Simulation summary

rhombohedral NiMnF6 [No. 148]; r2SCAN; calculated band-gap energy: 1.9 eV
tetragonal Ga4Sb3Bi [No. 115], silicon incorporated on the gallium sublattice (Si_Ga) (next to 2 Bi and 2 Sb), 1 in every 16 substituted; PET-OMat-S (machine-learned potential); energy of substitution: 0.9 eV
monoclinic Sr2YVO6 [No. 14]; r2SCAN; enthalpy of formation: -3.2 eV/atom
trigonal CaAs2O6 [No. 162], at the lattice parameters of CaSb2O6; HSE06@PBE; calculated band-gap energy: 3.1 eV
L12 YIn3, (001) plane strained biaxially by -1.5%; PBEsol; V/N: 23 A^3/atom [lab value: unstrained YIn3 (Pm-3m): volume = 24.33 Å³/atom (diffraction)]
orthorhombic CaGa2 [No. 74]; r2SCAN; bulk elastic modulus: 56 GPa
SrNb3Sn5 [P6/mmm]; r2SCAN; enthalpy of formation: -0.2 eV/atom
trigonal YScAlN3 [No. 156]; LAK; direction-averaged hole mass m_h (harmonic mean): 0.444 mₑ
cubic Cs2InAlF6 [No. 225], gap: HSE06, wavelength: 193, thickness: 500; r2SCAN with independent particles and HSE06's gap, at long wavelengths; n(0) (IPA): 1.64; zero-frequency birefringence at the independent-particle level: 0.000
orthorhombic TlCrF3 [No. 20]; r2SCAN+U; magnetic moment: 0.0 μB/atom
monoclinic ScInS2Cl2 [No. 13]; r2SCAN; enthalpy of formation: -1.6 eV/atom
NaMg4BN4 [R-3m]; r2SCAN; theoretical density: 2.42 g/cm3; energy relative to the most stable decomposition products: 107 meV per atom; crystal binding energy relative to isolated atoms: 4.15 eV/atom